First-principles data

Formula  Space group  Method  Remark  Highest-frequency Γ mode without LO–TO splitting [cm⁻¹]  experiment
Y3Pt2Zn  P4/mmm  r2SCAN  without LO-TO splitting  194  -
MnCN2 (manganese(II) carbodiimide)  R-3m  r2SCAN  without LO-TO splitting  2057  -
BiFeO3 (bismuth iron oxide)  R3m  r²SCAN+U  has imaginary modes; without LO-TO splitting  618  BiFeO3 (rhombohedral R3c): highest zone-centre phonon = 525 cm⁻¹ (bulk sample, E mode, Raman spectroscopy)
rhombohedral diantimony tritelluride  R-3m  BEEF-vdW  without LO-TO splitting  161  highest zone-centre phonon = 165 cm⁻¹ (rhombohedral, Raman spectroscopy)
Pb4CGe3  P-4m2  rev-vdW-DF2  without LO-TO splitting  354  -
Au6TaSb  P4/mmm  MACE-MPA-0 (machine-learned potential)  without LO-TO splitting  119  -
Al4P3Sb  I-42m  r2SCAN  without LO-TO splitting  427  -
LaCu4Ag2  I4/mmm  PBEsol  without LO-TO splitting  253  -